CrB (Cmcm): theory against experiment

### Heat capacity at 300 K
| source | value | notes |
|---|---|---|
| r2SCAN | 34.28 J/(K mol CrB) | calculated |
| PET-OMAD-S (machine-learned potential) | 34.04 J/(K mol CrB) | calculated |
| PBEsol | 34.5 J/(K mol CrB) | calculated |
| measured | 8.561 cal/(mol K) | heat capacity, 298 K |
| measured | 35.84 J/(mol K) | heat capacity, 298.16 K |

### Thermal expansion at 300 K
| source | value | notes |
|---|---|---|
| PET-OMAD-S (machine-learned potential) | 6.159 10⁻⁶/K | calculated |
| r2SCAN | 5.44 10⁻⁶/K | calculated |
| PBEsol | 5.493 10⁻⁶/K | calculated |
| measured | 12.3 10⁻⁶/K | 300 to 1300 K |
| measured | 12.15 10⁻⁶/K | 298 K |

### Volume
| source | value | notes |
|---|---|---|
| r2SCAN | 8.26 Å³/atom | calculated |
| optB86b-vdW | 8.28 Å³/atom | calculated |
| PBE0 | 8.34 Å³/atom | calculated |
| rev-vdW-DF2 | 8.27 Å³/atom | calculated |
| LDA | 7.94 Å³/atom | calculated |
| PBE | 8.35 Å³/atom | calculated |
| PBE+D3 | 8.13 Å³/atom | calculated |
| PET-OMat (a learned potential that was trained on PBE), at its own relaxed structure and not DFT's | 8.33 Å³/atom | calculated |
| CHGNet 0.3.0 (machine-learned potential) | 8.333 Å³/atom | calculated |
| PBEsol | 8.135 Å³/atom | calculated |
| revPBE | 8.46 Å³/atom | calculated |
| HSE06 | 8.048 Å³/atom | calculated |
| PET-OMATPES (a learned potential that was trained on r2SCAN), at its own relaxed structure and not DFT's | 8.21 Å³/atom | calculated |
| r2SCAN-L | 8.258 Å³/atom | calculated |
| measured | 8.50 Å³/atom | diffraction |